DFT results

trigonal GaAl2N3 in P-3m1, trigonal was studied in GW (G0W0@PBE), where its calculated smallest direct gap equals 5.478 eV. Experiment gives GaAl2N3 (alloy, P63mc) a band gap of 4.87 eV (film, optical transmittance and reflectance).
Within DFT (r2SCAN), monoclinic CaZrO3 in Cm, monoclinic (-0.8% biaxial strain in the (010) plane) (remark: doubtful) is found to have a hole mass (harmonic mean over directions) of 2.895 m_e.
hexagonal ZrMoP in P-62m, hexagonal was studied in DFT (PBEsol), where its mean linear thermal expansion at 300 K in the full quasi-harmonic approximation by PBEsol equals 6.7 10⁻⁶/K and its share of the other modes' expansion at 300 K that stiffening modes cancel, by PBEsol equals 0.0 %.
Within DFT (r2SCAN), tetragonal CeThN2Te in P4/nmm, tetragonal is found to have a magnetic moment of 0.00 μB per atom.
Within DFT (r2SCAN), tetragonal Na2ZnSn5 in I-42d, tetragonal is found to have a magnetic moment of 0.00 μB per atom.
InP (at 4 GPa) was studied in DFT-LDA, where its hole mass (harmonic mean over directions) equals 0.147 m_e, its shear modulus (Hill average) equals 33.23 GPa, its Young's modulus (Hill average) equals 88.63 GPa, its elastic constant C11 equals 116.3 GPa and its elastic constant C12 equals 74.93 GPa. Measurements on InP (F-43m) at ambient pressure find a hole mass of 0.6 m_e (298 K, density-of-states), a shear modulus of 33 GPa and a Young's modulus of 89 GPa. Measurements on InP (cubic ZnS structure, F-43m) at ambient pressure find a C12 of 57.6 GPa. Measurements on InP (cubic, F-43m) at ambient pressure find a C11 of 102 GPa (single crystal, 298 K).
trigonal InGaAlN3 in P3m1, trigonal (-2.4% biaxial strain in the (0001) plane) was studied in GW (G0W0@PBE), where its calculated band gap equals 1.59 eV.
Within r2SCAN+U, MnUO4 in Imma is found to have a formation energy of -2.99 eV per atom.